First-principles data

WS2, doped with 10^20.7 cm⁻³ Nb, grown at 700 °C with anion share 0.65 by VASP (PBEsol with hybrid band edges) -> log₁₀ of the hole density in cm⁻³ 20.70, log₁₀ of the solute saturation concentration in cm⁻³ 20.28, dopant chemical potential relative to saturation 0.407 eV
Nd2NiRuO6 (P21/c) by r2SCAN meta-GGA -> D_calc 7.54 g cm⁻³, ΔE vs. competing phases -16 meV/atom
Sr2InMoO6 (P21/c) by r2SCAN+U -> magnetic moment 0.1 μB/atom
Cr2O3 (R-3) by r2SCAN+U -> D_calc 5.01 g cm⁻³, ΔE vs. competing phases 125 meV/atom; vs measured: Cr2O3 (corundum, R-3c): density = 5.21 g/cm³
CaPa2N4 (Pnma) by r2SCAN meta-GGA -> atomic volume 15 A^3/atom
Ti3NbH8 (Pm-3m) by PET-OMAD-S (machine-learned potential) -> GH 8.89 GPa, E_VRH 26.11 GPa, largest normal-mode wavenumber at the simulation cell's Brillouin-zone center 1360 cm-1, mixing energy relative to TiH2 and NbH2 in the Fm-3m structure -7.368 meV/atom, VRH Poisson's ratio 0.469, longitudinal acoustic velocity (polycrystalline average) 5.714 km/s
CsBr (Fm-3m), on the lattice of CsI by HSE06@PBE -> calculated minimum direct band gap 5.140 eV; vs measured: unstrained CsBr (CsCl type, Pm-3m): band gap = 7.3 eV (mostly low-temperature values)
Br3Cl (Pmmn) by r2SCAN+rVV10 -> magnetic moment 0.0 μB/atom
MgSiO3 ilmenite, at 3 GPa by PET-OMAD-S (machine-learned potential) -> bulk elastic modulus 211 GPa; vs measured: MgSiO3 (ilmenite, R-3) at ambient pressure: bulk modulus = 212 GPa (Brillouin scattering)
ScInGaN3 (P3m1) by DFT (PBEsol) -> wavenumber of the lowest-lying optical phonon at the Brillouin zone centre (negative if imaginary) 110.2 cm-1, mean clamped-ion dielectric constant 9.469, mean coefficient of linear thermal expansion at room temperature 10.62 ×10⁻⁶ K⁻¹, α⊥c(300 K) 10.56 ×10⁻⁶ K⁻¹, linear thermal expansion coefficient parallel to the c axis at room temperature 10.75 ×10⁻⁶ K⁻¹, overall Grueneisen parameter (T = 300 K) 2.142
Sc2NH (R-3m) by r2SCAN meta-GGA -> D_calc 3.73 g cm⁻³, crystal binding energy relative to isolated atoms 5.06 eV/atom, DOS at EF 0.50 per eV per atom
Li2Fe2MoO5 (P21) by r2SCAN+U -> magnetic moment 0.0 μB/atom
TaS3 (P-1) by HSE06 hybrid DFT -> calculated VBM–CBM gap 0.9 eV; vs measured: TaS3 (orthorhombic, C2221): band gap = 0.14 eV (Peierls gap 2Δ of the charge-density-wave state)
gamma-TiAl, +3% biaxial strain in the (001) plane by r2SCAN meta-GGA -> wavenumber of the lowest-lying optical phonon at the Brillouin zone centre (negative if imaginary) 282.1 cm-1, ρph(300 K) in the ab plane 16.98 uOhm cm, c-axis electron-phonon resistivity at room temperature 27.44 uOhm cm, total EPC strength λ 0.424, average distance an electron travels between collisions at room temperature 5.275 nm; vs measured: unstrained TiAl (phase not stated): resistivity = 48.5 μΩ cm (fused sample)
Tl2Pb2O3 (I213) by r2SCAN meta-GGA -> D_calc 7.30 g cm⁻³, ΔE vs. competing phases 45 meV/atom, crystal binding energy relative to isolated atoms 3.57 eV/atom
Cs2PtI4 (P4/mmm) by r2SCAN+rVV10 -> D_calc 4.72 g cm⁻³, ΔE vs. competing phases 72 meV/atom, crystal binding energy relative to isolated atoms 2.99 eV/atom